According to r²SCAN+rVV10, Rb4Sr2TiAs4 [Cc] has a mean Bader charge (Rb) of 0.71 e, a mean Bader charge (Sr) of 1.42 e, a mean Bader charge (Ti) of 1.47 e and a mean Bader charge (As) of -1.78 e. At the r²SCAN level, the (100) facet of Y-Hf-Rh compound YHfRh2 [P4/mmm] (YHf termination above 2 Rh) shows a work function of 3.8 eV. According to r²SCAN+rVV10, gallium zirconium iodide (Ga3ZrI7) [Cm] has an energy above hull of 82 meV/atom, a cohesive energy of 2.90 eV/atom, a density of 4.73 g/cm³ and a formation energy with spin-orbit coupling of -0.590 eV/atom. At the r²SCAN with HSE06 band edges level, the platinum self-interstitial (Pt_i) in tantalum platinum selenide (Ta2Pt3Se8) [Pbam] (in the growth that favours it most) shows a formation energy with Fermi level at valence band top (charge +2) of 1.94 eV, a formation energy with Fermi level at valence band top (charge +1) of 1.54 eV, a formation energy with Fermi level at valence band top (charge 0) of 2.04 eV, a formation energy with Fermi level at valence band top (charge -1) of 3.54 eV and a formation energy with Fermi level at valence band top (charge -2) of 5.11 eV. According to r²SCAN, C14H14PtO16 [P-1] (remark: doubtful: it includes the strain energy of another functional's geometry) has a formation energy of -0.7 eV per atom. At the r²SCAN+rVV10 level, rock-salt cesium iodide shows a volume of 56 Å³ per atom. Experiment gives CsI (Pm-3m) a volume of 47.62 Å³/atom (diffraction). According to r²SCAN, amorphous Fe52Co34B14 (remark: a learned potential made the glass) has a harmonic heat capacity (500 K) of 0.470 J/(g K) and a harmonic heat capacity (600 K) of 0.476 J/(g K). At the r²SCAN level, the Mg-V-Pd compound MgV2Pd8 [C2/m] shows a quadrupole coupling size (V) of 1.86 MHz and a highest NQR line (V) of 0.395 MHz. According to r²SCAN, CaYIrAg [P4mm] has a magnetisation of 0.022 T and a spin polarisation at Fermi level of 1 %. At the r²SCAN level, a bromine dopant on an iodine site (Br_I) (site 1 of 2) in potassium scandium thallium iodide (KScTl2I6) [R3] (1 in 18) shows a lattice constant a of 8.477 Å, a lattice constant c of 21.34 Å, a mean distance from the doped site to its nearest neighbour of 2.638 Å and a change in volume per atom of -1.162 %. According to r²SCAN, dysprosium nickel germanide (DyNiGe2) [Immm] has a mean interband ε2 from 800 to 2500 nm of 25. At the PBE0 level, tetragonal CHN (at 2 GPa) shows a calculated smallest direct gap of 8.970 eV. At the r²SCAN level, the La-Co-Ir compound LaCoIr [C2/m] shows a quadrupole coupling size (Co) of 33.4 MHz and a highest NQR line (Co) of 6.89 MHz. At the PBE+D3 level, B2 LaMg shows a formation energy of -0.1 eV per atom. When it is measured, the formation enthalpy is -24.3 kJ/mol (β-brass type, 292 K). According to r²SCAN+rVV10 with HSE06 band edges, an indium dopant on a cadmium site (In_Cd) in Ag2CdSiSe3S [Cm] (in the growth that favours it most) has a formation energy with Fermi level at valence band top (charge +1) of -0.31 eV and a formation energy with Fermi level at valence band top (charge -1) of 2.12 eV. According to r²SCAN, niobium gallium carbide [R3m] has a density of states within about 0.2 eV of the Fermi level of 0.379 states/eV per atom, a mean Fermi velocity of 5.024 10⁵ m/s, a Drude plasma energy (mean over directions) of 4.746 eV, a Drude plasma energy (in the basal plane) of 5.552 eV, a Drude plasma energy (along c) of 2.437 eV and a resistivity times mean free path, ρλ (mean over directions) of 12.91 10⁻¹⁶ Ω m². According to r²SCAN+SOC, K2YSbSe4 [P2/m] has a valence spin splitting of 0.00 meV, a valence spin splitting coefficient α of 0.00 eV Å, a conduction spin splitting of 0.00 meV and a conduction spin splitting coefficient α of 0.00 eV Å. According to DSH, rutile tin dioxide [P4_2/mnm] has a calculated band gap of 4.1 eV. When it is measured, the band gap is 3.6 eV (300 K, optical). At the r²SCAN level, hafnium oxysulfide [P2_13] shows a formation energy of -2.8 eV per atom. According to r²SCAN, hafnium zirconium rhodium silicide (Hf2ZrRh4Si4) [Immm] has a permittivity at 633 nm (ε1) of 5.7 and a permittivity at 633 nm (ε2) of 21. At the r²SCAN level, the Ni-Rh-Pt compound NiRh4Pt3 [I4/mmm] shows an elastic constant (C11) of 379 GPa, an elastic constant (C12) of 203 GPa, an elastic constant (C13) of 195 GPa, an elastic constant (C33) of 350 GPa, an elastic constant (C44) of 146 GPa and an elastic constant (C66) of 147 GPa. According to HSE06+SOC, n-type conduction in barium bismuth niobium oxide (Ba2BiNbO6) [R-3] has a Seebeck coefficient at 900 K (doping 1e+18 per cm³) of -670 μV/K, a Seebeck coefficient at 900 K (doping 1e+19 per cm³) of -472 μV/K, a Seebeck coefficient at 900 K (doping 1e+20 per cm³) of -279 μV/K and a Seebeck coefficient at 900 K (doping 1e+21 per cm³) of -117 μV/K. According to r²SCAN, the Ni-Ir compound NiIr4 [I4/m] has a states at the Fermi level of 1.01 per eV per atom. According to r²SCAN with the gap of HSE06, with independent particles, rhombohedral BaTiO3 [R3m] has a film's extinction coefficient k at 193 nm of 1.39 and a film's refractive index n at 193 nm of 1.72.